DFT results

[r2SCAN+rVV10 with HSE06 band edges] LaYO₃(001) [Pnma] grown on HfO₂(110) [Fm3̄m]: ΔEv (film relative to the substrate) = -0.475 eV, ΔEc (film relative to the substrate) = 0.449 eV
[r²SCAN] PuRuB4 (Pbam): elastic stiffness C44 = 190 GPa, elastic stiffness C55 = 206 GPa, elastic stiffness C66 = 214 GPa
[HSE06] zinc-blende gallium phosphide (F4̄3m), Mg_Ga–V_Ga complex (remark: Mg_Ga–v_Ga(0) can rearrange into a lower defect; Mg_Ga–v_Ga can rearrange into a lower defect; v_Ga can rearrange into a lower defect): pair binding energy (Fermi energy at the valence band edge, positive if bound) = 0.86 eV, pair binding energy (neutral defects, positive if bound) = 0.86 eV
[r2SCAN+U+rVV10] monoclinic nickel cobalt tin oxide (NiCo₂SnO₆) (C2/m): net magnetic moment μ = 0.00 μ_B/atom
[r²SCAN] orthorhombic calcium tin hydride (Ca₃SnH₂) (Cmcm): K0 = 38 GPa
[HSE06] (101̄) metavariscite AlPO₄·2H₂O surface, outermost layer H (out of OH), subsurface O (out of AlPO₃H), H, O (out of OH), H (out of OH), O, AlPO₂H (out of AlPO₃H), OH, O (out of OH) and AlPO₃H, from the bulk band edges: surface ionization potential (IP) = 8.40 eV
[HSE06 + spin-orbit coupling] trigonal barium calcium sulfide (Ba₂CaS₃) (P3̄m1), hole carriers: peak τ-scaled power factor σS²/τ at room temperature = 10 ×10¹⁰ W/(m K² s), peak τ-scaled power factor σS²/τ at 600 K = 32 ×10¹⁰ W/(m K² s), peak τ-scaled power factor σS²/τ at 900 K = 49 ×10¹⁰ W/(m K² s)
[r2SCAN+U] orthorhombic barium strontium iron oxide (BaSr₄Fe₅O₁₅) (Cmmm): ⟨q_Bader⟩(Ba) = 1.57 e, ⟨q_Bader⟩(Sr) = 1.64 e, ⟨q_Bader⟩(Fe) = 1.96 e, ⟨q_Bader⟩(O) = -1.19 e
[PBEsol] trigonal lead cadmium tin selenide (Pb₄CdSnSe₆) (P3̄m1): ΔEf = -0.51 eV/atom
[r²SCAN] hexagonal Ti₄InC₂S (P6̄m2): elastic stiffness C11 = 331 GPa, elastic stiffness C12 = 76.7 GPa, elastic stiffness C13 = 72.8 GPa, elastic stiffness C33 = 304 GPa, elastic stiffness C44 = 115 GPa
[r2SCAN + spin-orbit coupling] tetragonal cobalt nickel indium nitride (CoNi₂InN) (P4/mmm): Co orbital moment for magnetization along the c axis = 0.056 μ_B, Ni orbital moment for magnetization along the c axis = -0.006 μ_B, N orbital moment for magnetization along the c axis = 0.001 μ_B, orbital moment of Ni for a-axis magnetisation = -0.001 μ_B, orbital moment of N for a-axis magnetisation = 0.004 μ_B
[PBEsol] orthorhombic Ge₂SiC₂ (Ima2): atomic volume = 13.2 Å3/atom
[r²SCAN] CaPa2MoO8 (Cmmm): Pa local moment = 0.06 μ_B, Mo local moment = 1.05 μ_B
[rVV10] 1T-VSe2 (P-3m1), -2% uniaxial strain along [0001]: net magnetic moment μ = 0.27 μ_B/atom
[r2SCAN + spin-orbit coupling] orthorhombic Ti₆Mn₅Ga intermetallic (Immm): spin contribution to the magnetization = 0.34 T
[r2SCAN + spin-orbit coupling] Sr5Si3 (I4/mcm), holes (remark: The undoped crystal's own electrons and holes change the coefficient by 10 μV/K or more up to 10²¹ per cm³ at 300 K, up to 10²¹ at 600 K and up to 10²¹ at 900 K, and the second set's often at heavier doping and lower temperature too. Those values hang on the overlap, and on giving electrons and holes the same relaxation time. r2SCAN can close a real gap. HSE06 gives these bands no gap): S (300 K, doping 1e+18 cm⁻³) = 11 μV/K, S (300 K, doping 1e+19 cm⁻³) = 11 μV/K, S (300 K, doping 1e+20 cm⁻³) = 11 μV/K, S (300 K, doping 1e+21 cm⁻³) = 8 μV/K
[r²SCAN] Cs2NaRuF6 (Fm-3m): largest local spin moment inside an integration sphere = 0.64 μ_B
[r2SCAN+rVV10 shifted to the HSE06 gap] monoclinic TlCrGeSe₃ (P2₁/m): static index of refraction (electronic only) = 3.50, electronic contribution to the dielectric constant = 12.3, RI at 589 nm = 4.03, optical birefringence (λ → ∞) = 0.567, Δn(589 nm) = 1.033, direct-transition absorption onset at α = 1 × 10⁴ cm⁻¹ = 0.79 eV
[r2SCAN+rVV10] P4/mmm BaNb7O9(001) on P63mc AlN(10-10) (remark: this method failed a lab check: work of separation): ideal work of separation (W_sep) = 1.40 J m⁻²
[r²SCAN] orthorhombic Sr₃AsSb (Pmmn): ΔEf = -1.31 eV/atom
[r²SCAN] orthorhombic V₃GeC (Cmcm), neutral v_V, Wyckoff position 8f (0, 0.37, 0.05), in the V-rich limit: formation enthalpy = 2.70 eV
[PBEsol] cubic Rb₂SCl₆ (Fm3̄m): wavenumber of the lowest-lying optical phonon at the Brillouin zone centre (negative if imaginary) = 53.87 cm-1, average ε∞ = 3.738, mean long-wavelength refractive index = 1.933, birefringence (ne − no) = 0.000
[r²SCAN] hexagonal yttrium tin germanide (Y₅Sn₃Ge) (P6₃/mcm): plasma frequency ωp = 1.64 eV, RMS Fermi velocity = 2.42 ×10⁵ m/s, figure of merit ρ0λ = 47.3 ×10⁻¹⁶ Ω m², lowest free-carrier plasma energy = 1.47 eV, highest plasma frequency ωp in any direction = 1.92 eV, figure of merit ρλ along the optimal transport axis = 34.2 ×10⁻¹⁶ Ω m²
[r2SCAN+rVV10] triclinic C₁₀H₁₂F₆FeN₄O₆S₂ (P1̄): ΔE_hull = 330 meV/atom, energy of cohesion = 4.51 eV/atom, D_calc = 1.86 g/cc
[r²SCAN] tetragonal lithium thallium aluminum oxide (Li₂TlAlO₄) (I4̄2m): ab-plane effective electron mass = 0.34 m_e, electron mass parallel to the c-axis = 0.41 m_e
[OFR2] cubic lead (Fm3̄m): atomic volume = 30.0 Å3/atom; vs experiment: volume = 30.32 Å³/atom (diffraction)
[r²SCAN] orthorhombic SrCuSn intermetallic (Imm2): N(EF) with SOC = 0.39 per eV per atom
[r²SCAN] orthorhombic lithium zinc germanate (Pmn2₁): dE_g/dP = 31.6 meV/GPa, computed slope of Eg versus the natural logarithm of volume = -2.97 eV, computed volume deformation potential of the minimum direct band gap = -2.97 eV, bulk modulus −V(∂P/∂V) = 94.1 GPa
[r2SCAN+rVV10] hexagonal bismuth nickel telluride (BiNi₂Te₂) (P6₃/mmc): K0 = 50 GPa
[r²SCAN] rhombohedral thallium ytterbium sulfide (TlYbS₂) (R3̄m): average on-site IFC (Tl) = 25 N/m, average on-site IFC (Yb) = 123 N/m, average on-site IFC (S) = 80 N/m
[HSE06] orthorhombic strontium platinum oxide (Sr₂PtO₄) (Pbam): computed energy band gap = 2.50 eV
[r²SCAN] orthorhombic yttrium zinc silicide (Y₂Zn₅Si) (Cmcm), (130) face: E_surf = 1.43 J m⁻²